Calculated properties

Q: What does PET-OMat-S (machine-learned potential) give for InAl2P2As [P3m1] (remark: without LO-TO splitting)?
A: The highest zone-center phonon frequency is 426 cm-1.

Task: estimate the r2SCAN result for AlB2-type MgB2 [P6/mmm] (-1.6% biaxial strain in the (11-20) plane) (remark: without LO-TO splitting).
Answer: highest zone-center phonon frequency 725 cm-1

Q: What does PBEsol give for cubic dimagnesium silicide (-1.2% [111] uniaxial strain) (remark: without LO-TO splitting)?
A: The highest zone-center phonon frequency is 296 cm-1.
As measured, unstrained Mg2Si (Fm-3m) has a highest zone-centre phonon of 267 cm⁻¹ (at 300 K).

Task: estimate the PBEsol result for TaMoN2 [P-6m2] (remark: without LO-TO splitting).
Answer: highest zone-center phonon frequency 587 cm-1

Task: estimate the PBEsol result for MgCd2S3 [No. 156] (remark: without LO-TO splitting).
Answer: highest zone-center phonon frequency 355 cm-1

Task: estimate the PET-OMAD-S (machine-learned potential) result for nitratine (nitrate of soda) [No. 167] (remark: without LO-TO splitting).
Answer: highest zone-center phonon frequency 1393 cm-1
Measurements on NaNO3 (R-3c) find a highest zone-centre phonon of 1384 cm⁻¹ (powder, film, micro-Raman).

Q: What does PBEsol give for potassium iodide (KI) [No. 225] (remark: without LO-TO splitting)?
A: The highest zone-center phonon frequency is 99 cm-1.
Measurements on KI (Fm-3m) find a highest zone-centre phonon of 101 cm⁻¹ (film, far-infrared transmission).

Q: What does r2SCAN give for Nb2CSi [P-6m2] (remark: without LO-TO splitting)?
A: The highest zone-center phonon frequency is 618 cm-1.

Task: estimate the PBE result for zinc-blende SiGe [F-43m] (-0.8% biaxial strain in the (001) plane) (remark: without LO-TO splitting).
Answer: highest zone-center phonon frequency 404 cm-1
When Si0.5Ge0.5 (diamond-type random alloy, Fd-3m) is measured, the highest zone-centre phonon is 490 cm⁻¹ (film, 300 K, Raman scattering).

Task: estimate the r2SCAN result for tetragonal potassium azide (remark: without LO-TO splitting).
Answer: highest zone-center phonon frequency 2109 cm-1
When it is measured, the highest zone-centre phonon is 2002 cm⁻¹ (infrared).

Task: estimate the PBEsol result for caesium auride (CsAu) [No. 221] (-2.4% [001] uniaxial strain) (remark: without LO-TO splitting).
Answer: highest zone-center phonon frequency 61 cm-1

Q: What does PET-OMAD-S (machine-learned potential) give for Al2BP3 [No. 156] (remark: without LO-TO splitting)?
A: The highest zone-center phonon frequency is 699 cm-1.

Task: estimate the r²SCAN+D4 result for LiCd2BrCl4 [No. 164] (remark: without LO-TO splitting).
Answer: highest zone-center phonon frequency 420 cm-1

Q: What does HSE06 give for CaB2S4 [No. 148] (remark: without LO-TO splitting)?
A: The highest zone-center phonon frequency is 983 cm-1.

Task: estimate the r2SCAN result for strontium thiocyanate (Sr(SCN)2) [No. 15] (remark: without LO-TO splitting).
Answer: highest zone-center phonon frequency 2098 cm-1

Task: estimate the PBEsol result for Al3NP2 [P3m1] (+1.6% biaxial strain in the (11-20) plane) (remark: without LO-TO splitting).
Answer: highest zone-center phonon frequency 646 cm-1

Task: estimate the MACE-MPA-0 (machine-learned potential) result for copper thiogallate (CuGaS2) [No. 166] (remark: without LO-TO splitting).
Answer: highest zone-center phonon frequency 432 cm-1
In the lab, CuGaS2 (chalcopyrite, I-42d) shows a highest zone-centre phonon of 372 cm⁻¹ (Raman spectroscopy).

Task: estimate the PBE result for hexagonal tungsten monocarbide (under biaxial strain of +3% in the (0001) plane, other dimensions fixed) (remark: without LO-TO splitting).
Answer: highest zone-center phonon frequency 552 cm-1

Task: estimate the PBEsol result for WRuSi [No. 216] (remark: without LO-TO splitting).
Answer: highest zone-center phonon frequency 319 cm-1

Task: estimate the r2SCAN result for TiRuAl [I4mm] (remark: without LO-TO splitting).
Answer: highest zone-center phonon frequency 391 cm-1

Q: What does PBEsol give for AuAg2Sn [No. 164] (remark: without LO-TO splitting)?
A: The highest zone-center phonon frequency is 163 cm-1.

Task: estimate the PBEsol result for AlCu [No. 166] (remark: without LO-TO splitting).
Answer: highest zone-center phonon frequency 308 cm-1

Q: What does PET-OMAD-S (machine-learned potential) give for TaSiC2 [P3m1] (remark: without LO-TO splitting)?
A: The highest zone-center phonon frequency is 721 cm-1.

Q: What does PBEsol give for CaRu2P2 [I4/mmm] (remark: without LO-TO splitting)?
A: The highest zone-center phonon frequency is 392 cm-1.

Q: What does PBEsol give for hexagonal hafnium diboride (remark: without LO-TO splitting)?
A: The highest zone-center phonon frequency is 819 cm-1.

Q: What does PET-OMat-S (machine-learned potential) give for WMoC [P3m1] (remark: without LO-TO splitting)?
A: The highest zone-center phonon frequency is 616 cm-1.

Q: What does PET-MAD-S 1.6 (machine-learned potential) give for TiTaGe2 [P4mm] (remark: without LO-TO splitting)?
A: The highest zone-center phonon frequency is 324 cm-1.

Task: estimate the PET-MAD-S 1.6 (machine-learned potential) result for rock-salt hafnium(IV) carbide [No. 225] ([001], [110] shear strain component = +1.5%) (remark: without LO-TO splitting).
Answer: highest zone-center phonon frequency 417 cm-1

Task: estimate the r2SCAN result for hcp elemental cadmium [No. 194] (at 4 GPa) (remark: without LO-TO splitting).
Answer: highest zone-center phonon frequency 128 cm-1

Task: estimate the r2SCAN result for Na2ZrF6 [P-31m] (remark: without LO-TO splitting).
Answer: highest zone-center phonon frequency 577 cm-1

Task: estimate the r²SCAN+rVV10 result for ZnSb2 [No. 96] (remark: without LO-TO splitting).
Answer: highest zone-center phonon frequency 198 cm-1

Q: What does PBEsol give for AgCoAl [I4mm] (+4.5% biaxial strain in the (001) plane, other dimensions held) (remark: without LO-TO splitting)?
A: The highest zone-center phonon frequency is 280 cm-1.